Calculated properties

* Sr2MnTiO6 [P4/mmm]: r2SCAN+U average electron effective mass 0.41 m_e
* Fm-3m NaI(110) covered by P-62m Pd$_{2}$Ge(10-11): r2SCAN+rVV10 with HSE06 band edges (remark: this method failed a lab check: a barrier's change between two metals on one substrate) E$_{c}$ − E$_{F}$ at the interface 2.00 eV, E$_{F}$ − E$_{v}$ at the interface 2.47 eV
* CaScZn2 [P4/mmm]: DFT (r2SCAN) reflectivity at 450 nm 47 %, reflectivity at 550 nm 45 %, reflectivity at 633 nm 41 %, reflectivity at 650 nm 41 %
* SnF4 [I41md]: HSEsol+SOC calculated band gap E$_{g}$ 5.3 eV
* Ir2AuZn8 [Cmmm]: DFT (r2SCAN) reflectivity at 450 nm 46 %, reflectivity at 550 nm 57 %, reflectivity at 633 nm 61 %, reflectivity at 650 nm 62 %
* BiRuTe [P21/c]: DFT (r2SCAN) band gap pressure coefficient 6.9 meV/GPa, calculated V(dE_g/dV) -0.74 eV, calculated rate of change of the minimum vertical gap with the natural logarithm of volume -1.70 eV, B 106 GPa
* Hf2SnN MAX phase [P63/mmc]: DFT (r2SCAN) calculated fundamental gap including spin–orbit effects 0.00 eV
* Ta2PtCu [Pmm2]: DFT (r2SCAN) N(E$_{F}$) with SOC 0.65 per eV per atom, cohesive energy including spin-orbit coupling 6.34 eV/atom
* monoclinic barium magnesium gallium nitride BaMg$_{2}$Ga$_{2}$N$_{4}$ [Cm]: DFT (r2SCAN) band gap pressure coefficient 48.2 meV/GPa, calculated V(dE_g/dV) -6.19 eV, calculated rate of change of the minimum vertical gap with the natural logarithm of volume -6.19 eV, B 128 GPa
* monoclinic gallium titanium oxide Ga$_{4}$TiO$_{8}$ [C2/m], Ti-on-Ga antisite defect (TiGa), 4i, frac. coords. 0.24 0 0.64, growth conditions minimizing the defect's E$_{form}$: r2SCAN with HSE06 band edges (remark: further charges may be stable) energy of formation for net charge +1 with the electron chemical potential at the VBM -3.32 eV
* Cu5AsBr12 [C2/m]: r2SCAN+U+rVV10 calculated band gap E$_{g}$ 0.2 eV
* lacunar spinel GaNb$_{4}$S$_{8}$, neutral Ga vacancy (VGa), Ga-rich limit: DFT (r2SCAN) formation enthalpy 1.9 eV
* rock-salt RbBr [Fm-3m]: r2SCAN+rVV10 longitudinal velocity of sound 2.74 km/s, transverse sound velocity 1.48 km/s, Debye characteristic temperature 133 K; vs experiment: longitudinal speed of sound = 2.59 km/s (at 298 K), transverse speed of sound = 1.382 km/s (NaCl structure, polycrystal, derived from elastic constants and density, VRH average), Debye temperature = 134 K (rocksalt, calorimetric, low-temperature limit)
* Ti6Co2Ir [Immm]: DFT (r2SCAN) N(E$_{F}$) with SOC 0.93 per eV per atom, cohesive energy including spin-orbit coupling 5.22 eV/atom
* Fm-3m HfC(100) on Fm-3m NaF(100): r2SCAN+rVV10 (remark: this method failed a lab check: work of separation) work of separation per unit area 1.29 J/m2
* Fm-3m CaTe(100) on I4/mmm Ca4P2O(001), fit 2: r2SCAN+rVV10 work of separation per unit area 0.414 J/m2, shortest distance across the interface 3.13 angstrom, interface dipole (ID) 0.365 eV
* CaIn2Ga4 [Cmcm]: DFT (r2SCAN) Ga–Ga nearest-neighbor distance 2.44 angstrom, first-neighbor distance r(In–Ga) 2.64 angstrom, first-neighbor distance r(Ca–Ga) 3.29 angstrom
* orthorhombic intermetallic BaCu$_{2}$Al$_{3}$ [Cmcm], Zn-for-Cu substitution (ZnCu), on 1 of 8 sublattice sites: HSE12 DOS within ~0.4 eV of E$_{F}$ 0.195 states/eV per atom
* K3Cl2Br [P-3m1]: TPSS average electron effective mass 0.43 m_e
* tetragonal intermetallic SrNb$_{2}$Ir$_{2}$ [I4/mmm]: DFT-LDA V/N 20 A^3/atom
* tetragonal intermetallic Mg$_{2}$ZnIn$_{8}$ [P4/mmm]: DFT (r2SCAN) (remark: metallic, and in good metals electrons carry most of the heat) ratio of bulk to shear moduli (K/G) 6.28, longitudinal sound velocity v$_{L}$ 2.91 km/s, transverse sound velocity 1.06 km/s, average speed of sound 1.20 km/s, Debye characteristic temperature 123 K, theoretical minimum κ$_{L}$ 0.33 W/(m K)
* monoclinic copper cadmium aluminum sulfide CuCdAlS$_{3}$ [Cm]: Boltzmann equation in r2SCAN coherence fraction κ$_{C}$/(κ$_{P}$ + κ$_{C}$) at 300 K from r2SCAN BTE calculations 1.63 %, lattice thermal conductivity anisotropy ratio κ$_{max}$/κ$_{min}$ at 300 K (BTE, r2SCAN) 1.42, smallest eigenvalue of the κ$_{L}$ tensor at 300 K (r2SCAN-BTE) 4.84 W/(m K), r2SCAN Boltzmann-equation mean phonon linewidth relative to frequency at 300 K 3.09 %, isotropic average of the lattice thermal conductivity tensor at 300 K (Boltzmann transport, r2SCAN meta-GGA) 5.70 W/(m K)
* La21As16Te8 [P-3m1]: r2SCAN+rVV10 theoretical density 5.80 g cm⁻³, energy relative to the most stable decomposition products 72 meV atom⁻¹, cohesive energy of the solid 5.27 eV/atom, N(E$_{F}$) 0.19 per eV per atom
* orthorhombic cesium lithium iodide Cs$_{3}$Li$_{2}$I$_{5}$ [Imm2]: r2SCAN+rVV10 shifted to the HSE06 gap direct optical absorption onset E$_{onset}$ at 1 μm⁻¹ 5.05 eV, calculated absorption onset energy minus bandgap 0.27 eV, direct optical absorption onset E$_{onset}$ at 10 μm⁻¹ 5.50 eV, linear absorption coefficient (direct transitions, 589 nm) 0.00 per μm, ideal solar cell efficiency for a 0.5 μm thick absorber with direct absorption only 0.0 %
* tetragonal magnesium zinc selenide MgZnSe$_{2}$ [I-42d]: hybrid DFT (HSE06) calculated band gap E$_{g}$ 3.0 eV
* hexagonal calcium zinc germanide CaZnGe [P-6m2]: HSE06+SOC thermoelectric power of the undoped crystal parallel to the a axis at 600 K -4 μV K⁻¹, Seebeck coefficient S$_{c}$ of the undoped material at 300 K -46 μV K⁻¹, Seebeck coefficient S$_{c}$ of the undoped material at 600 K -59 μV K⁻¹, Seebeck coefficient S$_{c}$ of the undoped material at 900 K -57 μV K⁻¹
* monoclinic C1 Fe2 Ge2 La1 Sc1 [Cm]: DFT (r2SCAN) V$_{zz}$ at the La nucleus 3.05 ×10²¹ V/m², η of the EFG at La 0.50, La NQCC (absolute value) 15.2 MHz, position of the highest-frequency peak in the lanthanum NQR spectrum 3.17 MHz, V$_{zz}$ at the Sc nucleus -1.93 ×10²¹ V/m², η of the EFG at Sc 0.26
* AgGaSe2 [P-4m2]: r2SCAN+rVV10 rigidity modulus 16.8 GPa, Young's modulus E 46.1 GPa, Poisson's ratio σ 0.37, theoretical density 5.70 g cm⁻³, B 60.6 GPa, Ranganathan–Ostoja-Starzewski anisotropy index 1.2; vs experiment: AgGaSe2 (chalcopyrite, I-42d): density = 5.84 g/cm³ (X-ray), bulk modulus = 65 GPa
* monoclinic magnesium beryllium sulfide MgBe$_{2}$S$_{3}$ [Cc], at a temperature of 600 K: DFT (r2SCAN) lattice thermal conductivity along the a axis within a single 100 nm grain 6.3 W/(m K), b-axis lattice thermal conductivity of a single 100 nm grain 6.1 W/(m K), c-axis lattice thermal conductivity of a single 100 nm grain 6.3 W/(m K)
* monoclinic scandium palladium germanide Sc$_{3}$PdGe$_{3}$ [C2/m]: DFT (r2SCAN) reflectivity at 450 nm 45 %, reflectivity at 550 nm 47 %, reflectivity at 633 nm 46 %, reflectivity at 650 nm 46 %
* hexagonal titanium gallium arsenide Ti$_{10}$Ga$_{3}$As$_{3}$ [P-62m]: DFT (r2SCAN) ω$_{p}$ 2.22 eV, √⟨v_F²⟩ 2.37 ×10⁵ m/s, electrical resistivity times electron MFP 25.2 ×10⁻¹⁶ Ω m², min. plasma freq. 1.90 eV, plasma frequency along the direction where it is highest 2.76 eV, ρλ along the most favorable axis 17.4 ×10⁻¹⁶ Ω m²
* triclinic C$_{28}$H$_{34}$Cl$_{4}$Cu$_{2}$N$_{4}$O$_{2}$ [P1]: r2SCAN+rVV10 total magnetic moment per atom 0.0 μB/atom